Simulation summary

1. gallium aluminum indium arsenide GaAlIn2As4 [#10]: HSE06 hybrid DFT calculated VBM–CBM gap 0.00 eV
2. C4H8Br2N4 [#14]: HSE06 hybrid DFT calculated VBM–CBM gap 4.83 eV
3. copper gallium zirconium sulfide CuGaZrS3 [#63]: r2SCAN meta-GGA calculated VBM–CBM gap 0.81 eV
4. lanthanum indium germanide La3In4Ge2 [#12], -1.5% biaxial strain in the (001) plane: r2SCAN meta-GGA calculated VBM–CBM gap 0.00 eV
5. MoO2Cl2 [Pmm2]: HSE06 hybrid DFT calculated VBM–CBM gap 2.34 eV
6. double perovskite NbAlSr2O6, +1% biaxial strain in the (111) plane: DFT (PBEsol) calculated VBM–CBM gap 2.95 eV
7. Sr4PdCu3 intermetallic [#25]: r2SCAN meta-GGA calculated VBM–CBM gap 0.00 eV
8. In2CdSiAs4 [#121]: rSCAN calculated VBM–CBM gap 0.56 eV
9. platinum aluminum bromide PtAl2Br8 [#12]: HSE06 hybrid DFT calculated VBM–CBM gap 3.26 eV
10. potassium zinc phosphide KZnP [#194], (11-20) facet, 6.1 Å film: DFT (PBEsol) calculated VBM–CBM gap 1.10 eV
11. Tl6WO12 [R-3]: r2SCAN meta-GGA calculated VBM–CBM gap 0.51 eV
12. Cs2HfCl6 [Fm-3m]: r2SCAN meta-GGA calculated VBM–CBM gap 4.66 eV [observed: optical gap = 5.6 eV (powder, photoluminescence excitation maximum of the intrinsic 375 nm emission)]